Calculated properties

| Crystal | Space group | Theory | Remark | Result | experiment |
|---|---|---|---|---|---|
| Sc3Ge2 | P4/mbm | r²SCAN | - | resistivity at 300 K with current parallel to a 50 μΩ-cm; resistivity parallel to c at 300 K 150 μΩ-cm | - |
| barium magnesium gallium germanide (Ba2MgGa3Ge4) | #115 | r²SCAN | - | bare conduction-electron plasma energy Ep 4.78 eV; smallest principal value of unscreened ħω_p 1.04 eV; lowest bulk plasmon energy 12.29 eV; absorptance averaged over the solar spectrum in the opaque limit 43 %; daylight transmittance of a 10 nm film 19 %; width of the photon-energy range with hyperbolic dispersion 0.59 eV | - |
| strontium selenite | #14 | r2SCAN with spin–orbit coupling | - | bandgap (r2SCAN, SOC included) 4.91 eV | - |
| magnesium indium aluminum telluride (MgInAlTe4) | #82 | r2SCAN+rVV10 | - | B0 31 GPa | - |
| Sr2Au3Ga | Pmm2 | r²SCAN | - | softest optical mode frequency at q = 0 (negative if unstable) 50.11 cm-1 | - |
| ordered ZnGa0.25Al1.75 | #164 | r²SCAN | - | Fermi-level DOS projected onto Zn 3d orbitals (per eV per Zn atom) 0.014; Fermi-level DOS projected onto Ga 4s orbitals (per eV per Ga atom) 0.13; Fermi-level DOS projected onto Ga 4p orbitals (per eV per Ga atom) 0.25; Fermi-level DOS projected onto Al 3p orbitals (per eV per Al atom) 0.26 | - |
| barium disilicide | #212 | r²SCAN | - | B0 57 GPa | BaSi2 (Pnma): bulk modulus = 27.94 GPa (powder, high-pressure X-ray diffraction) |
| manganese tantalum telluride (MnTa2Te6) | #12 | r2SCAN+rVV10 | - | layer-to-layer distance in the crystal 6.53 Å; min. interlayer contact length 3.72 Å | - |
| nickel tin oxide (NiSn2O5) | #6 | r2SCAN+U+rVV10 | the magnetic order is undecided | net spin moment 0.05 μB/atom | - |
| Na2PbNpBr8 | P2/m | r2SCAN+rVV10 | - | distance to the convex hull 51 meV atom⁻¹; E_coh per atom 3.34 eV atom⁻¹; calculated density 4.72 g/cm3; energy of formation including the spin-orbit interaction -1.479 eV atom⁻¹ | - |
| Ba-Ni-Al compound BaNi2Al9 | #191 | r²SCAN | - | B0 86 GPa | - |
| Li2CuI4 | P-42m | r2SCAN+rVV10 | - | nearest-neighbour Cu–I distance 2.60 Å; nearest-neighbour Li–I distance 2.75 Å | - |
| YTiSi | P4/nmm | r2SCAN+rVV10 | - | ΔHf -0.75 eV atom⁻¹ | - |
| yttrium titanium nickel germanide (Y2TiNi3Ge4) | #115 | r²SCAN | - | average partial charge on yttrium by Bader partitioning 1.73 e; average partial charge on titanium by Bader partitioning 1.29 e; average partial charge on nickel by Bader partitioning -0.62 e; average partial charge on germanium by Bader partitioning -0.73 e | - |
| Pd-Co-Sn compound Pd5Co2Sn | #139 | PBEsol | - | DOS near EF (about ±0.2 eV) 0.939 states/eV per atom; spin polarization around the Fermi energy -66.74 %; isotropic shear modulus μ (Hill approximation) 68.06 GPa; isotropic Young's modulus in the Voigt–Reuss–Hill (VRH) scheme 182.5 GPa; stiffness matrix element C11 261.8 GPa; stiffness matrix element C12 153.1 GPa | - |
| BaPtAl | P4/nmm | r2SCAN+rVV10 | - | calculated band-gap energy 0.00 eV | - |